Calculated properties

Crystal; Symmetry; Case; Theory; Remark; Result; experiment
Ho3Rh2In4; P-6, no. 174; temperature: 300; self-consistent phonons (a learned potential corrected by r2SCAN+rVV10, on DFT's structure as the potential relaxed it when warm); -; "minimum static SCPH frequency in the supercell at 300 K with a machine-learned potential corrected to r2SCAN 30 cm-1; static ω of the softest cell-doubling phonon (T = 300 K, SCPH, r²SCAN-corrected ML potential) 35 cm-1; static frequency of the lowest Γ-point optical phonon at 300 K from SCPH with an r2SCAN-corrected potential 73 cm-1; anharmonicity measure σ including zero-point motion at 300 K from SCPH with an r2SCAN-corrected potential 0.21; SCPH atomic volume at 300 K using an r2SCAN-corrected potential 21.95 Å3/atom; vibrational free energy F_vib at T = 300 K (SCPH, r²SCAN-corrected ML potential) -52.4 meV per atom"; -
LiTaSiO5; C2/c; -; r²SCAN; -; average volume per atom 12 Å3/atom; LiTaSiO5 (P21/c): volume 11.91 Å³/atom (diffraction)
Ba2ZnGa4Si3; P-4m2, no. 115; -; r²SCAN; -; "real part of the relative permittivity at 633 nm -0.39; ε_2 at 633 nm 27"; -
MnGa2TeO8; Cmmm; -; r2SCAN+U; -; magnetic moment 0.0 μB per atom; -
yavapaiite-type BaGe(PO4)2; C2/m, no. 12; valence-band holes; r2SCAN+SOC; -; "largest ratio of power factor to scattering time at 300 K 16 ×10¹⁰ W/(m K² s); largest ratio of power factor to scattering time at 600 K 27 ×10¹⁰ W/(m K² s); largest ratio of power factor to scattering time at 900 K 34 ×10¹⁰ W/(m K² s)"; -
LaZrNi2Ge2; P-3m1, no. 164; -; r²SCAN; -; formation energy per atom -0.8 eV per atom; -
Fe2Ge; I4/mmm, no. 139; -; r2SCAN+SOC; -; μ₀M_spin 1.61 T; -
Al4GeO8; C2/m, no. 12; N(O) defect, 4i Wyckoff site with reduced coordinates (0.44, 0, 0.08); r2SCAN with HSE06 band edges; further charges may be stable; 300 K emission peak width (FWHM) for capture of a CBM electron by the 0 charge state 0.80 eV; -
Mg2Ni3As; R-3m; -; GGA-PBEsol; -; electronic DOS in a window of about ±0.2 eV centered on the Fermi energy 0.525 states/eV per atom; -
La4Zr3O12; P1, no. 1; F(O) defect, 1a (0.66, 0.49, 0.18); r2SCAN with HSE06 band edges; -; "number of unpaired electrons in the +1 charge state 0.00; number of unpaired electrons in the 0 charge state 1; number of unpaired electrons in the -1 charge state 0.00"; -
KHC4O4Cl2; P1, no. 1; -; r²SCAN; -; average electron effective mass 5.00 m_0; -
Al6N3PAs2; P31m, no. 157; -; SG4; -; formation energy per atom -0.5 eV per atom; -
Ca3Pt4Si4; Immm, no. 71; -; r²SCAN; -; "abs. cross section per particle volume (small sphere in water, 400–700 nm) 27 μm²/μm³; abs. cross section per particle volume (small sphere in water, 700–1350 nm) 8.1 μm²/μm³"; -
C15H18Cl2O; C2, no. 5; -; HSE; -; "theoretical min. direct gap 5.21 eV; theoretical energy gap including spin-orbit interaction 5.19 eV"; -
η-carbide-type Ti4Ni2O; -; -; vdW-DF3-opt2; -; magnetic moment 0.1 μB per atom; -
Ru5ZnSi4; R-3m, no. 166; double counting: fixed, bands: pbesol, kelvin: 600; PBEsol+DMFT at 600 K with a fixed double counting; -; relative DMFT spectral weight of the magnetic ions at the poorer gap edge (taken as 0 for no gap or a gap set by a wide band) 0.00 %; -
Mg2NbN3; C2/c; -; r2SCAN with HSE06 band edges; -; "Fermi-level limit for hole doping measured upward from the top of the valence band 0.77 eV; n-type doping limit below the CBM 0.01 eV"; -
Ca2SnTe3; Immm, no. 71; electron carriers; r2SCAN+SOC; -; "Seebeck coefficient S at T = 300 K and doping concentration 1e+18 cm⁻³ -509 μV/K; Seebeck coefficient S at T = 300 K and doping concentration 1e+19 cm⁻³ -313 μV/K; Seebeck coefficient S at T = 300 K and doping concentration 1e+20 cm⁻³ -134 μV/K; Seebeck coefficient S at T = 300 K and doping concentration 1e+21 cm⁻³ -23 μV/K"; -
TiGe7O16; Immm, no. 71; -; HSE; -; formation energy per atom -1.9 eV per atom; -
Lu4Ir2AgAuC2; I4/mmm, no. 139; under +2.25% shear between [100] and [001]; r²SCAN; -; lowest ω_opt(Γ) (< 0 if imaginary) -28.31 cm-1; -
SrSnF4; P4/nmm; -; GW (G₀W₀@r2SCAN); -; theoretical band-gap energy 5.7 eV; -
CS2; P42/mnm, no. 136; -; HSE06+D3; -; theoretical min. direct gap 4.069 eV; -
CaIn5Ga; P4/mmm; -; r²SCAN; -; "width of the hyperbolic frequency range 0.00 eV; interband ε_2 averaged over 800–2500 nm 53"; -
ZrCoSi; Pnma, no. 62; Vac(Co)× defect, Co-rich growth conditions; r²SCAN; -; formation enthalpy 1.9 eV; -